First-principles data

HSE06 run on β-B₄NiO₇ finished: electronic contribution to the dielectric constant = 3.17, refractive index (RI) = 1.78, birefringence Δn = 0.036, normal-incidence reflectivity from ε∞ = 0.079, electronic polarizability = 8.96 Å³ per formula unit
HSE06 run on sillenite Bi₁₂O₂₀Si finished: electronic contribution to the dielectric constant = 5.34, refractive index (RI) = 2.31, birefringence Δn = 0.000, normal-incidence reflectivity from ε∞ = 0.157, electronic polarizability = 73.7 Å³ per formula unit; vs measured: electronic permittivity = 5.7 (long-wavelength limit of the refractive index squared), refractive index = 2.54 (single crystal, at 633 nm)
HSE06 run on GeSr₄Te₅ in I4, no. 79 finished: electronic contribution to the dielectric constant = 6.61, refractive index (RI) = 2.57, birefringence Δn = 0.131, normal-incidence reflectivity from ε∞ = 0.194, electronic polarizability = 55.2 Å³ per formula unit
HSE06 run on Ti3GeO7 in P21/m finished: electronic contribution to the dielectric constant = 5.40, refractive index (RI) = 2.32, birefringence Δn = 0.067, normal-incidence reflectivity from ε∞ = 0.159, electronic polarizability = 18.5 Å³ per formula unit
HSE06 run on marcasite-type OsP₂ in Pnnm, no. 58 finished: electronic contribution to the dielectric constant = 14.4, refractive index (RI) = 3.79, birefringence Δn = 0.271, normal-incidence reflectivity from ε∞ = 0.339, electronic polarizability = 8.65 Å³ per formula unit
HSE06 run on GeSe₃Si in C2/m, no. 12 finished: electronic contribution to the dielectric constant = 7.14, refractive index (RI) = 2.67, birefringence Δn = 0.339, normal-incidence reflectivity from ε∞ = 0.207, electronic polarizability = 20.2 Å³ per formula unit
HSE06 run on Y2BiIrO8 in Cmmm finished: electronic contribution to the dielectric constant = 5.78, refractive index (RI) = 2.41, birefringence Δn = 0.763, normal-incidence reflectivity from ε∞ = 0.170, electronic polarizability = 24.1 Å³ per formula unit
r2SCAN+U and PBEsol+U run on In₃O₆V in R3̄, no. 148 finished: electronic contribution to the dielectric constant = 5.30, ε0 − ε∞ = 7.10, refractive index (RI) = 2.30, birefringence Δn = 0.062, normal-incidence reflectivity from ε∞ = 0.156, electronic polarizability = 17.4 Å³ per formula unit
HSE06 run on Cr₂O₈RbSc in P3̄m1, no. 164 finished: electronic contribution to the dielectric constant = 3.10, refractive index (RI) = 1.76, birefringence Δn = 0.104, normal-incidence reflectivity from ε∞ = 0.076, electronic polarizability = 20.2 Å³ per formula unit
HSE06 run on Sr3B2S6 in C2/c finished: electronic contribution to the dielectric constant = 4.10, refractive index (RI) = 2.03, birefringence Δn = 0.182, normal-incidence reflectivity from ε∞ = 0.115, electronic polarizability = 31.3 Å³ per formula unit
HSE06 run on C₁₈H₂₈FeN₁₄O₂Se₂ in P1̄, no. 2 finished: electronic contribution to the dielectric constant = 2.90, refractive index (RI) = 1.70, birefringence Δn = 0.160, normal-incidence reflectivity from ε∞ = 0.067, electronic polarizability = 57.4 Å³ per formula unit
r2SCAN and r2SCAN+rVV10 run on Bi₂OSe₂ in P4/nmm, no. 129 finished: electronic contribution to the dielectric constant = 16.7, refractive index (RI) = 4.09, birefringence Δn = 1.310, normal-incidence reflectivity from ε∞ = 0.368, electronic polarizability = 23.9 Å³ per formula unit, highest infrared-active longitudinal optical mode frequency = 480 1/cm
HSE06 run on CuIrO₆Sr₃ in C2/c, no. 15 finished: electronic contribution to the dielectric constant = 4.35, refractive index (RI) = 2.09, birefringence Δn = 0.230, normal-incidence reflectivity from ε∞ = 0.124, electronic polarizability = 19.1 Å³ per formula unit
r²SCAN run on MgO₃Zr in R3̄, no. 148 finished: electronic contribution to the dielectric constant = 3.86, ε0 − ε∞ = 11.4, refractive index (RI) = 1.96, birefringence Δn = 0.157, normal-incidence reflectivity from ε∞ = 0.106, electronic polarizability = 6.76 Å³ per formula unit
HSE06 run on F₂H₄N₂Sn in C2/m, no. 12 finished: electronic contribution to the dielectric constant = 2.68, refractive index (RI) = 1.64, birefringence Δn = 0.169, normal-incidence reflectivity from ε∞ = 0.058, electronic polarizability = 7.10 Å³ per formula unit
r²SCAN run on Ca3WO6 in R-3 finished: electronic contribution to the dielectric constant = 3.72, ε0 − ε∞ = 9.86, refractive index (RI) = 1.93, birefringence Δn = 0.038, normal-incidence reflectivity from ε∞ = 0.101, electronic polarizability = 15.7 Å³ per formula unit
HSEsol run on AlBr₃Cl₆Hg₄Tl₂ in P1, no. 1 finished: electronic contribution to the dielectric constant = 3.66, lowest optical phonon frequency at Γ = 14 1/cm, highest Γ-point phonon frequency including LO–TO splitting = 516 1/cm
HSE06 run on Ba2MnSe2F2 in P-4m2 finished: electronic contribution to the dielectric constant = 4.24, refractive index (RI) = 2.06, birefringence Δn = 0.184, normal-incidence reflectivity from ε∞ = 0.120, electronic polarizability = 20.9 Å³ per formula unit
r2SCAN+U run on BCoO₃ in R3̄c, no. 167 finished: electronic contribution to the dielectric constant = 5.72, ε0 − ε∞ = 2.25, refractive index (RI) = 2.39, birefringence Δn = 0.141, normal-incidence reflectivity from ε∞ = 0.168, electronic polarizability = 5.72 Å³ per formula unit
r2SCAN and r2SCAN+rVV10 run on C₃H₁₂Li₂N₆O₇S in C2/c, no. 15 finished: electronic contribution to the dielectric constant = 2.40, ε0 − ε∞ = 2.79, refractive index (RI) = 1.55, birefringence Δn = 0.091, normal-incidence reflectivity from ε∞ = 0.046, electronic polarizability = 21.0 Å³ per formula unit
PBEsol+U run on double perovskite Ba₂CaIrO₆ (remark: has imaginary modes) finished: electronic contribution to the dielectric constant = 7.63, refractive index (RI) = 2.76, birefringence Δn = 0.000, normal-incidence reflectivity from ε∞ = 0.219, electronic polarizability = 23.6 Å³ per formula unit, highest infrared-active longitudinal optical mode frequency = 701 1/cm
r²SCAN run on Na3AlF6 in P21/c, on the r2SCAN+D4 structure finished: electronic contribution to the dielectric constant = 1.84
r2SCAN+U and HSE06 run on GeLa₂NiO₆ in P2₁/c, no. 14 finished: electronic contribution to the dielectric constant = 4.45, ε0 − ε∞ = 17.9, refractive index (RI) = 2.11, birefringence Δn = 0.031, normal-incidence reflectivity from ε∞ = 0.127, electronic polarizability = 15.1 Å³ per formula unit
r2SCAN and r2SCAN+rVV10 run on BaSrZnS3 in Pnma finished: electronic contribution to the dielectric constant = 4.96, ε0 − ε∞ = 6.48, refractive index (RI) = 2.23, birefringence Δn = 0.017, normal-incidence reflectivity from ε∞ = 0.145, electronic polarizability = 20.2 Å³ per formula unit